Task: estimate the r2SCAN+U shifted to the HSE06 gap result for Zn₂Fe₃VO₈ [C2/m, #12].
Answer: computed energy difference ΔE (absorption onset minus band gap) 0.31 eV and photovoltaic efficiency limit of a 0.5 μm film from direct optical transitions 17.7 %

Q: What does SG4 give for SrCaO2 [I41/amd]?
A: The ε(0) is 23.7.

Task: estimate the r²SCAN result for La6ScZn2 [C2/m].
Answer: product of resistivity and electron mean free path along the least favourable axis 25.0 ×10⁻¹⁶ Ω m² and spin polarization of the current 4 %

Task: estimate the r2SCAN+rVV10 result for P-3m1 ZrTe2(0001) on Pm-3m Ca3BiN(110).
Answer: shortest interfacial contact distance 3.07 Å

Task: estimate the PBEsol result for Nb2Mo4IrPt [Pmmm].
Answer: lowest optical phonon frequency at Γ (imaginary shown as negative) 63.94 cm⁻¹

Q: What does B3PW91 give for Cu2BiSbS2F4 [Amm2]?
A: The computed Eg is 3.36 eV.

Q: What does r²SCAN give for Ti3GeO8 [C222]?
A: The convex hull distance ΔE_hull is 30 meV/atom, the crystal binding energy relative to isolated atoms is 6.31 eV atom⁻¹ and the volumetric mass density is 4.26 g/cm3.

Q: What does r2SCAN+U+rVV10 give for Na₂MnCl₄ [Cmmm, #65]?
A: The convex hull distance ΔE_hull is 2 meV/atom and the volumetric mass density is 2.44 g/cm3.
In experiments on Na2MnCl4 (Sr2PbO4 type, Pbam), the density is 2.53 g/cm³ (single crystal, flotation in toluene).

Q: What does r2SCAN+rVV10 give for LaH₂(110) (Fm3̄m)/AlAs(110) (F4̄3m)?
A: The shortest interfacial contact distance is 2.69 Å and the interface dipole potential is -2.23 eV.

Task: estimate the r²SCAN result for AlB2-type ZrB₂.
Answer: F_vib including zero-point energy at 50 K 90 meV/atom, F_vib including zero-point energy at 100 K 90 meV/atom, F_vib including zero-point energy at 200 K 86 meV/atom, F_vib including zero-point energy at 298 K 76 meV/atom, F_vib including zero-point energy at 600 K 16 meV/atom and F_vib including zero-point energy at 1000 K -116 meV/atom

Q: What does TASK give for CuZnScSe3 [Cm]?
A: The computed direct gap Eg,dir is 1.702 eV.

Q: What does r²SCAN give for Rb₂USi₄O₁₂ [P1̄, #2]?
A: The volume per atom is 15.7 Å3/atom.
Measurements on it find a volume of 15.75 Å³/atom (293 K, diffraction).